CsLu₄Ga₃Sn₂O₁₅ in P3 / r²SCANh / net spin moment: 0.00 μB per atom
ZrMoN in P4/nmm / DFT-PBEsol / net spin moment: 0.00 μB per atom
Li₃Mg₂Si₅ in P4/mmm / DFT (r2SCAN) / net spin moment: 0.00 μB per atom
La₂AuSi₂ in C2/m / DFT (r2SCAN) / net spin moment: 0.00 μB per atom
ScCoMnGe₂ in F222 / DFT (r2SCAN) / net spin moment: 0.79 μB per atom
MnCoNiSe3 in P21/m / hybrid DFT (HSE06) (remark: doubtful) / net spin moment: 0.85 μB per atom
NpH4I5 in P1 / r²SCAN+rVV10 / net spin moment: 0.00 μB per atom
Nb₂CoIrNi₈ in P4̄m2, -0.8% uniaxial strain along [100] / DFT-PBEsol / net spin moment: 0.24 μB per atom
Sc₃P₂Te in P6₃/mmc / DFT (r2SCAN) / net spin moment: 0.00 μB per atom
Ni4Pt5Ag in P4/mmm / DFT (r2SCAN) / net spin moment: 0.54 μB per atom
Ca2VWO6 in P21/c / r²SCAN+U / net spin moment: 0.00 μB per atom
K₂ScUTe₄ in P2/m / r²SCAN+rVV10 / net spin moment: 0.00 μB per atom
IrCo₂Cu₂Al in Imm2, at 6 GPa / DFT (r2SCAN) / net spin moment: 0.63 μB per atom
FeOF in Pmn21 / r²SCAN+U / net spin moment: 0.00 μB per atom
Cs₂TlInSb₂ in C2/c / r²SCAN+rVV10 / net spin moment: 0.00 μB per atom
rocksalt EuSe / DFT-PBEsol / net spin moment: 3.48 μB per atom; vs experimental value: saturation moment per atom 3.35 μB (powder, saturation magnetization extrapolated to 0 K)
FeAl in R3̄m / DFT (r2SCAN) (remark: the magnetic order is undecided) / net spin moment: 1.15 μB per atom
La₄Ag₂In₅ in P2/m / DFT (r2SCAN) / net spin moment: 0.06 μB per atom
Eu₂PdAuIn₄ in Amm2 / DFT (r2SCAN) / net spin moment: 1.79 μB per atom
Ca₂Pd₆H in Fm3̄m / DFT (r2SCAN) / net spin moment: 0.00 μB per atom
Sc9B in R-3m / DFT (r2SCAN) (remark: the magnetic order is undecided) / net spin moment: 0.53 μB per atom
MnTiF₆ in P1̄ / DD-r²SCANH / net spin moment: 0.00 μB per atom
Cr₂W₃O₁₂ in R3̄ / r²SCAN+U / net spin moment: 0.00 μB per atom
YBi₇V₂₄O₇₂ in C2 / DFT (r2SCAN) / net spin moment: 0.00 μB per atom
Ta₂Os₃IrZn₂ in P4/mmm / DFT (r2SCAN) / net spin moment: 0.00 μB per atom
NiIr in R-3m / DFT (r2SCAN) / net spin moment: 0.64 μB per atom
Rb2CuScCl6 in Fm-3m / r²SCAN+U+rVV10 / net spin moment: 0.00 μB per atom
RbCoPaS₃ in Cmcm / DFT (r2SCAN) / net spin moment: 0.17 μB per atom
Cs₃SrBiZrTe₃ in P2₁/c / DFT (r2SCAN) / net spin moment: 0.00 μB per atom
HoFe₃Ge₂ in P6₃/mmc / DFT (r2SCAN) (remark: 4f moments left out; the magnetic order is undecided) / net spin moment: 0.00 μB per atom
V2CoRh3 in Cmmm / DFT (r2SCAN) / net spin moment: 0.04 μB per atom
Y₅TiN₄ in C2/m / DFT (r2SCAN) / net spin moment: 0.00 μB per atom